First-principles data

At the first-order quasi-harmonic phonons in HSE06 (with r2SCAN's k-mesh correction) level, AlSiCN (space group Pmc2_1, No. 26) shows an average linear thermal expansion coefficient at 300 K (HSE06) of 3.0 ppm/K, an average linear CTE (300–1000 K, HSE06) of 4.9 ppm/K, an average Grüneisen parameter at 300 K (HSE06) of 0.84, a HSE06 thermal pressure coefficient at 300 K of 1.92 MPa/K, a KR (300 K, HSE06) of 209.7 GPa and a heat capacity at constant pressure at 300 K by HSE06 of 57.6 J/(mol K).

At the first-order quasi-harmonic phonons in HSE06 (with r2SCAN's k-mesh correction) level, MgSiF6 (space group R-3, No. 148) shows an average linear thermal expansion coefficient at 300 K (HSE06) of 20.8 ppm/K, an average Grüneisen parameter at 300 K (HSE06) of 0.73, a HSE06 thermal pressure coefficient at 300 K of 1.86 MPa/K, a heat capacity at constant pressure at 300 K by HSE06 of 150.4 J/(mol K), a quasi-harmonic atomic volume at 300 K (HSE06) of 12.19 Å³/atom and a fraction of the positive expansion contribution compensated by NTE modes (mode Grüneisen parameter γi < 0) at 300 K, calculated with HSE06 of 0.00 %.

As measured, BaO (Fm-3m) has a linear thermal expansion coefficient of 17.8 10⁻⁶/K (B1, 293 to 1148 K), a Grüneisen parameter of 1.56, a bulk modulus of 74.06 GPa (298 K, isothermal) and a heat capacity of 47.28 J/(mol K) (rock salt, 298 K). According to first-order quasi-harmonic phonons in HSE06 (with r2SCAN's k-mesh correction), rock-salt BaO has an average linear thermal expansion coefficient at 300 K (HSE06) of 17.3 ppm/K, an average linear CTE (300–1000 K, HSE06) of 17.8 ppm/K, an average Grüneisen parameter at 300 K (HSE06) of 2.09, a HSE06 thermal pressure coefficient at 300 K of 3.84 MPa/K, a KR (300 K, HSE06) of 70.6 GPa and a heat capacity at constant pressure at 300 K by HSE06 of 48.6 J/(mol K).

According to first-order quasi-harmonic phonons in HSE06 (with r2SCAN's k-mesh correction), B2 ScIr (space group Pm-3m, No. 221) has an average linear thermal expansion coefficient at 300 K (HSE06) of 7.0 ppm/K, an average linear CTE (300–1000 K, HSE06) of 7.4 ppm/K, an average Grüneisen parameter at 300 K (HSE06) of 1.65, a HSE06 thermal pressure coefficient at 300 K of 3.84 MPa/K, a KR (300 K, HSE06) of 180.0 GPa and a heat capacity at constant pressure at 300 K by HSE06 of 46.8 J/(mol K).

At the first-order quasi-harmonic phonons in HSE06 (with r2SCAN's k-mesh correction) level, ordered PrTa0.5Nb0.5O4 (space group C2, No. 5) shows an average linear thermal expansion coefficient at 300 K (HSE06) of 14.5 ppm/K, an average linear CTE (300–1000 K, HSE06) of 15.5 ppm/K, an average Grüneisen parameter at 300 K (HSE06) of 2.15, a HSE06 thermal pressure coefficient at 300 K of 5.03 MPa/K, a heat capacity at constant pressure at 300 K by HSE06 of 118.8 J/(mol K) and a quasi-harmonic atomic volume at 300 K (HSE06) of 13.75 Å³/atom.

According to first-order quasi-harmonic phonons in HSE06 (with r2SCAN's k-mesh correction), Fe2TiSi (space group Fm-3m, No. 225) has an average linear thermal expansion coefficient at 300 K (HSE06) of 6.1 ppm/K, an average linear CTE (300–1000 K, HSE06) of 7.0 ppm/K, an average Grüneisen parameter at 300 K (HSE06) of 1.52, a HSE06 thermal pressure coefficient at 300 K of 4.69 MPa/K, a KR (300 K, HSE06) of 253.5 GPa and a heat capacity at constant pressure at 300 K by HSE06 of 83.6 J/(mol K).

According to first-order quasi-harmonic phonons in HSE06 (with r2SCAN's k-mesh correction), LaCoTeO6 (space group P6_322, No. 182) has an average linear thermal expansion coefficient at 300 K (HSE06) of 4.1 ppm/K, an average linear CTE (300–1000 K, HSE06) of 5.3 ppm/K, an average Grüneisen parameter at 300 K (HSE06) of 0.81, a HSE06 thermal pressure coefficient at 300 K of 1.88 MPa/K, a KR (300 K, HSE06) of 152.1 GPa and a heat capacity at constant pressure at 300 K by HSE06 of 162.0 J/(mol K).

As measured, MgSiN2 (Pna21) has a linear thermal expansion coefficient of 3.82 10⁻⁶/K (polycrystal, 300 K), a bulk modulus of 184 GPa (powder) and a heat capacity of 61.72 J/(mol K) (polycrystal, 300 K, adiabatic calorimetry). According to first-order quasi-harmonic phonons in HSE06 (with r2SCAN's k-mesh correction), orthorhombic MgSiN2 (space group Pna21) has an average linear thermal expansion coefficient at 300 K (HSE06) of 3.8 ppm/K, an average linear CTE (300–1000 K, HSE06) of 5.6 ppm/K, an average Grüneisen parameter at 300 K (HSE06) of 0.89, a HSE06 thermal pressure coefficient at 300 K of 2.11 MPa/K, a KR (300 K, HSE06) of 182.3 GPa and a heat capacity at constant pressure at 300 K by HSE06 of 60.8 J/(mol K).

At the first-order quasi-harmonic phonons in HSE06 (with r2SCAN's k-mesh correction) level, Ca2SiS4 (space group Pnma) shows an average linear thermal expansion coefficient at 300 K (HSE06) of 9.6 ppm/K, an average linear CTE (300–1000 K, HSE06) of 10.4 ppm/K, an average Grüneisen parameter at 300 K (HSE06) of 0.85, a HSE06 thermal pressure coefficient at 300 K of 1.23 MPa/K, a KR (300 K, HSE06) of 41.9 GPa and a heat capacity at constant pressure at 300 K by HSE06 of 154.0 J/(mol K).

According to first-order quasi-harmonic phonons in HSE06 (with r2SCAN's k-mesh correction), BeB2O4 (space group R-3) has an average linear thermal expansion coefficient at 300 K (HSE06) of 2.6 ppm/K, an average linear CTE (300–1000 K, HSE06) of 5.2 ppm/K, an average Grüneisen parameter at 300 K (HSE06) of 0.78, a HSE06 thermal pressure coefficient at 300 K of 2.05 MPa/K, a KR (300 K, HSE06) of 260.0 GPa and a heat capacity at constant pressure at 300 K by HSE06 of 79.1 J/(mol K).

In experiments on CaCN2 (R-3m), the heat capacity is 83.24 J/(mol K) (298.15 K). At the first-order quasi-harmonic phonons in HSE06 (with r2SCAN's k-mesh correction) level, CaCN2 (space group R-3m, No. 166) shows an average linear thermal expansion coefficient at 300 K (HSE06) of 10.2 ppm/K, an average linear CTE (300–1000 K, HSE06) of 11.4 ppm/K, an average Grüneisen parameter at 300 K (HSE06) of 1.06, a HSE06 thermal pressure coefficient at 300 K of 2.01 MPa/K, a KR (300 K, HSE06) of 64.3 GPa and a heat capacity at constant pressure at 300 K by HSE06 of 68.4 J/(mol K).

According to first-order quasi-harmonic phonons in HSE06 (with r2SCAN's k-mesh correction), Si3PON5 (space group P1, No. 1) has an average linear thermal expansion coefficient at 300 K (HSE06) of 1.1 ppm/K, an average linear CTE (300–1000 K, HSE06) of 2.6 ppm/K, an average Grüneisen parameter at 300 K (HSE06) of 0.26, a HSE06 thermal pressure coefficient at 300 K of 0.49 MPa/K, a KR (300 K, HSE06) of 146.5 GPa and a heat capacity at constant pressure at 300 K by HSE06 of 134 J/(mol K).

At the first-order quasi-harmonic phonons in HSE06 (with r2SCAN's k-mesh correction) level, Mg4P6ON12 (space group I-43m) shows an average linear thermal expansion coefficient at 300 K (HSE06) of 3.3 ppm/K, an average linear CTE (300–1000 K, HSE06) of 4.9 ppm/K, an average Grüneisen parameter at 300 K (HSE06) of 0.73, a HSE06 thermal pressure coefficient at 300 K of 1.50 MPa/K, a KR (300 K, HSE06) of 151.3 GPa and a heat capacity at constant pressure at 300 K by HSE06 of 329 J/(mol K).

At the first-order quasi-harmonic phonons in HSE06 (with r2SCAN's k-mesh correction) level, Mg3Ta6O11 (space group P-3m1, No. 164) shows an average linear thermal expansion coefficient at 300 K (HSE06) of 5.3 ppm/K, an average linear CTE (300–1000 K, HSE06) of 6.6 ppm/K, an average Grüneisen parameter at 300 K (HSE06) of 1.18, a HSE06 thermal pressure coefficient at 300 K of 3.18 MPa/K, a KR (300 K, HSE06) of 199.7 GPa and a heat capacity at constant pressure at 300 K by HSE06 of 386 J/(mol K).

Measurements on AgGaS2 (I-42d) find a bulk modulus of 60 GPa (isothermal, static compression) and a heat capacity of 97.6 J/(mol K) (292 K). Measurements on AgGaS2 (chalcopyrite, I-42d) find a linear thermal expansion coefficient of 3.33 10⁻⁶/K (301 K, average over axes, X-ray powder diffraction). At the first-order quasi-harmonic phonons in HSE06+D3 (with r2SCAN's k-mesh correction) level, orthorhombic AgGaS2 shows an average linear thermal expansion coefficient at 300 K (HSE06) of 6.3 ppm/K, an average linear CTE (300–1000 K, HSE06) of 7.1 ppm/K, an average Grüneisen parameter at 300 K (HSE06) of 0.76, a HSE06 thermal pressure coefficient at 300 K of 1.34 MPa/K, a KR (300 K, HSE06) of 70.1 GPa and a heat capacity at constant pressure at 300 K by HSE06 of 90.4 J/(mol K).

At the first-order quasi-harmonic phonons in HSE06 (with r2SCAN's k-mesh correction) level, TiNb3O6 (space group R-3, No. 148) shows an average linear thermal expansion coefficient at 300 K (HSE06) of 4.6 ppm/K, an average linear CTE (300–1000 K, HSE06) of 5.8 ppm/K, an average Grüneisen parameter at 300 K (HSE06) of 0.96, a HSE06 thermal pressure coefficient at 300 K of 2.30 MPa/K, a KR (300 K, HSE06) of 164.8 GPa and a heat capacity at constant pressure at 300 K by HSE06 of 189 J/(mol K).

At the first-order quasi-harmonic phonons in HSE06 (with r2SCAN's k-mesh correction) level, MgBeAl2Si2N6 (space group P1, No. 1) shows an average linear thermal expansion coefficient at 300 K (HSE06) of 3.9 ppm/K, an average linear CTE (300–1000 K, HSE06) of 5.8 ppm/K, an average Grüneisen parameter at 300 K (HSE06) of 0.95, a HSE06 thermal pressure coefficient at 300 K of 2.32 MPa/K, a KR (300 K, HSE06) of 199.6 GPa and a heat capacity at constant pressure at 300 K by HSE06 of 175 J/(mol K).

At the first-order quasi-harmonic phonons in HSE06 (with r2SCAN's k-mesh correction) level, PtZn3 (space group I4/mmm, No. 139) shows an average linear thermal expansion coefficient at 300 K (HSE06) of 15.8 ppm/K, an average linear CTE (300–1000 K, HSE06) of 16.3 ppm/K, an average Grüneisen parameter at 300 K (HSE06) of 2.27, a HSE06 thermal pressure coefficient at 300 K of 6.35 MPa/K, a KR (300 K, HSE06) of 127.6 GPa and a heat capacity at constant pressure at 300 K by HSE06 of 99.6 J/(mol K).

At the first-order quasi-harmonic phonons in HSE06 (with r2SCAN's k-mesh correction) level, ZnP2N4 (space group R-3, No. 148) shows an average linear thermal expansion coefficient at 300 K (HSE06) of 2.3 ppm/K, an average linear CTE (300–1000 K, HSE06) of 3.7 ppm/K, an average Grüneisen parameter at 300 K (HSE06) of 0.68, a HSE06 thermal pressure coefficient at 300 K of 1.51 MPa/K, a KR (300 K, HSE06) of 220.7 GPa and a heat capacity at constant pressure at 300 K by HSE06 of 100.1 J/(mol K).

At the first-order quasi-harmonic phonons in HSE06 (with r2SCAN's k-mesh correction) level, zircon-type NbBO4 shows an average linear thermal expansion coefficient at 300 K (HSE06) of 3.3 ppm/K, an average linear CTE (300–1000 K, HSE06) of 4.7 ppm/K, an average Grüneisen parameter at 300 K (HSE06) of 0.96, a HSE06 thermal pressure coefficient at 300 K of 2.65 MPa/K, a KR (300 K, HSE06) of 268.7 GPa and a heat capacity at constant pressure at 300 K by HSE06 of 88.8 J/(mol K).

At the first-order quasi-harmonic phonons in HSE06 (with r2SCAN's k-mesh correction) level, Na7BiMg2HgTeO12 (space group P2, No. 3) shows an average linear thermal expansion coefficient at 300 K (HSE06) of 16.7 ppm/K, an average linear CTE (300–1000 K, HSE06) of 18.5 ppm/K, an average Grüneisen parameter at 300 K (HSE06) of 1.47, a HSE06 thermal pressure coefficient at 300 K of 4.07 MPa/K, a KR (300 K, HSE06) of 78.5 GPa and a heat capacity at constant pressure at 300 K by HSE06 of 499 J/(mol K).

Experiment gives Mg2GeO4 (Fd-3m) a bulk modulus of 179 GPa (spinel, single crystal, 298 K, adiabatic). At the first-order quasi-harmonic phonons in HSE06 (with r2SCAN's k-mesh correction) level, Mg2GeO4 (space group Fd-3m, No. 227) shows an average linear thermal expansion coefficient at 300 K (HSE06) of 6.9 ppm/K, an average linear CTE (300–1000 K, HSE06) of 8.9 ppm/K, an average Grüneisen parameter at 300 K (HSE06) of 1.21, a HSE06 thermal pressure coefficient at 300 K of 3.53 MPa/K, a KR (300 K, HSE06) of 169.0 GPa and a heat capacity at constant pressure at 300 K by HSE06 of 124.6 J/(mol K).

At the first-order quasi-harmonic phonons in HSE06 (with r2SCAN's k-mesh correction) level, ordered Mg0.25Cd0.5Zn0.25Se (space group I-4, No. 82) shows an average linear thermal expansion coefficient at 300 K (HSE06) of 6.5 ppm/K, an average linear CTE (300–1000 K, HSE06) of 7.0 ppm/K, an average Grüneisen parameter at 300 K (HSE06) of 0.69, a HSE06 thermal pressure coefficient at 300 K of 1.01 MPa/K, a KR (300 K, HSE06) of 51.2 GPa and a heat capacity at constant pressure at 300 K by HSE06 of 47.6 J/(mol K).

At the first-order quasi-harmonic phonons in HSE06 (with r2SCAN's k-mesh correction) level, ZnBeSe2 (space group I-42d, No. 122) shows an average linear thermal expansion coefficient at 300 K (HSE06) of 8.0 ppm/K, an average linear CTE (300–1000 K, HSE06) of 9.2 ppm/K, an average Grüneisen parameter at 300 K (HSE06) of 0.92, a HSE06 thermal pressure coefficient at 300 K of 1.66 MPa/K, a KR (300 K, HSE06) of 68.4 GPa and a heat capacity at constant pressure at 300 K by HSE06 of 88.0 J/(mol K).